Li2Mg3TiO6 (space group C2/m) / DFT (r2SCAN) / volume per atom 9 Å^3/atom
trigonal GeBi$_{2}$Sb$_{2}$Te$_{7}$ (space group P$\bar{3}$m1, #164) / rev-vdW-DF2 / volume per atom 32 Å^3/atom
cubic Tl$_{2}$ZnCoF$_{6}$ (space group Fm$\bar{3}$m, #225) / r2SCAN+U / volume per atom 14 Å^3/atom
TaAg2Cu3 (space group P4mm), at 8 GPa / DFT (r2SCAN) / volume per atom 14 Å^3/atom
cubic AgIn$_{2}$ (space group Fm$\bar{3}$m, #225) / DFT-LDA / volume per atom 22 Å^3/atom [measured: AgIn2 (I4/mcm): volume = 22.17 Å³/atom (diffraction)]
monoclinic MgPb$_{2}$SnS$_{4}$ (space group C2/m, #12) / DFT (PBEsol) / volume per atom 23 Å^3/atom
trigonal In$_{4}$GaAlAs$_{6}$ (space group P3m1, #156) / DFT (r2SCAN) / volume per atom 27 Å^3/atom
monoclinic Si$_{10}$GeC (space group Cm, #8) / DFT (r2SCAN) / volume per atom 18 Å^3/atom
orthorhombic Ni$_{3}$Ir (space group Cmmm, #65) / DFT (r2SCAN) / volume per atom 12 Å^3/atom
tetragonal CBrN (space group P4/nmm, #129), external pressure of 1.5 GPa / rVV10 / volume per atom 20 Å^3/atom
tetragonal U$_{2}$RuGa$_{8}$ (space group P4/mmm, #123) / DFT (PBEsol) (remark: not the ground state) / volume per atom 18 Å^3/atom [measured: volume = 18.53 Å³/atom (diffraction)]
monoclinic HgNbI$_{6}$ (space group C2/m, #12) / r2SCAN+rVV10 / volume per atom 38 Å^3/atom
CuSc2NpO8 (space group C2/m) / DFT (r2SCAN) / volume per atom 12 Å^3/atom
Sr2Pb2GdCu3O8 (space group P4/mmm) / DFT (r2SCAN) / volume per atom 14 Å^3/atom
wurtzite InAs / DFT (r2SCAN) / volume per atom 29 Å^3/atom [measured: InAs (F-43m): volume = 27.79 Å³/atom (diffraction)]
cubic Pt$_{7}$In (space group Fm$\bar{3}$m, #225) / DFT (PBEsol) / volume per atom 15 Å^3/atom
trigonal Mg$_{3}$Cd$_{3}$S$_{4}$Se$_{2}$ (space group P3m1, #156) / DFT (PBEsol) / volume per atom 25 Å^3/atom
orthorhombic Mn$_{2}$PdN (space group Pmmn, #59) / DFT (r2SCAN) / volume per atom 12 Å^3/atom
BeMgO2 (space group I-42d) / DFT (PBEsol) / volume per atom 9 Å^3/atom
Hf3Ru4P4 (space group Immm) / DFT (r2SCAN) / volume per atom 15 Å^3/atom
monoclinic CsInSe$_{2}$ (space group C2/c, #15) / PBEsol+D3(BJ) / volume per atom 33 Å^3/atom
FeNi2 (space group Cmcm) / DFT (r2SCAN) / volume per atom 11 Å^3/atom
K2BaNpS4 (space group P2/m) / r2SCAN+rVV10 / volume per atom 29 Å^3/atom
triclinic GdGa$_{18}$B$_{5}$N$_{24}$ (space group P1, #1) / HSEsol / volume per atom 10 Å^3/atom